DFT results

Task: estimate the r2SCAN result for intermetallic Pd5Au7 [C2/m, monoclinic].
Answer: formation energy -0.11 eV per atom

Q: What does optB86b-vdW give for Ta2Te3 (tantalum telluride) [C2/m, monoclinic]?
A: The formation energy is -0.34 eV per atom.

Q: What does r²SCAN+rVV10 give for Ti3S4Se2 [Cm, monoclinic]?
A: The formation energy is -1.50 eV per atom.

In the lab, TiCo2Sn (Fm-3m) shows a formation enthalpy of -154 kJ/mol, or -0.398 eV/atom (powder, 298 K, high-temperature direct synthesis calorimetry).
Task: estimate the LDA result for L21 TiCo2Sn (remark: doubtful: it includes the strain energy of another functional's geometry).
Answer: formation energy -0.40 eV per atom

Task: estimate the r²SCAN+rVV10 result for intermetallic Hf4InBi [Cmmm, orthorhombic] (remark: doubtful: it includes the strain energy of another functional's geometry).
Answer: formation energy -0.19 eV per atom

Task: estimate the r²SCAN+U+rVV10 result for Bi2FePdO6 [Pc].
Answer: formation energy -1.26 eV per atom

Task: estimate the r2SCAN result for Li2AlBSe4 [I-4, tetragonal].
Answer: formation energy -0.94 eV per atom

Q: What does r2SCAN give for ZnSi2C2 [R3m]?
A: The formation energy is 0.00 eV per atom.